{"formula": "Ag1 I3 K2", "sg": "Pnma", "xc": "r2SCAN+rVV10", "C44 [GPa]": 6.6, "C55 [GPa]": 8.4, "C66 [GPa]": 9.9}
{"formula": "Cr2 O12 S3", "sg": "R-3", "expt.": "volume = 12.30 Å³/atom (diffraction)", "xc": "r2SCAN+U", "cell volume per atom [Å³/atom]": 12.4}
{"formula": "Mo", "sg": "Im-3m", "case": "(110) biaxial strain, ε = +0.8%", "expt.": "Mo (Im-3m): product of resistivity and mean free path = 7.7 10⁻¹⁶ Ω m² (film, 295 K, by Fuchs' model, Fuchs-Sondheimer fit of resistivity against thickness); unstrained Mo (Im-3m): plasma energy = 7.5 eV", "xc": "DFT (PBEsol)", "near-Fermi-level density of states (DOS, window half-width ≈ 0.2 eV) [states/eV per atom]": 0.628, "mean Fermi velocity ⟨vF⟩ [10⁵ m/s]": 7.864, "direction-averaged Drude plasma frequency [eV]": 8.719, "orientationally averaged ρλ figure of merit [10⁻¹⁶ Ω m²]": 5.963, "energy relative to the unstrained structure [meV/atom]": 3.024, "mean in-plane stress (negative in compression) [GPa]": 3.729}
{"formula": "ordered In0.6Al0.4P", "sg": "R-3m", "xc": "hybrid DFT (HSE06)", "near-Fermi-level density of states (DOS, window half-width ≈ 0.2 eV) [states/eV per atom]": 0.348}
{"formula": "periclase (MgO)", "case": "Mg-site Ti neighboring an O vacancy defect", "xc": "hybrid DFT (HSE06)", "remark": "another spin is within 0.1 eV", "net spin moment at charge +2 [μ_B]": 0}
{"formula": "Cd1 Cs2 Te2", "sg": "Ibam", "xc": "r2SCAN+rVV10", "crystal density [g/cc]": 4.69, "E_hull (compound itself excluded from the hull) [meV/atom]": -42, "E_coh [eV atom⁻¹]": 2.67}
{"formula": "Be2Si2As3P", "sg": "C2", "case": "holes", "xc": "HSE06+SOC", "maximum PF/τ at room temperature [×10¹⁰ W/(m K² s)]": 10, "maximum PF/τ at 600 K [×10¹⁰ W/(m K² s)]": 35, "maximum PF/τ at 900 K [×10¹⁰ W/(m K² s)]": 68}
{"formula": "SnWO4", "sg": "P21/c", "xc": "r2SCAN+SOC", "energy separation of the spin-split valence bands [meV]": 0.00, "valence-band spin-splitting coefficient α [eV Å]": 0.00, "energy separation of the spin-split conduction bands [meV]": 0.00, "conduction-band spin-splitting constant α [eV Å]": 0.00}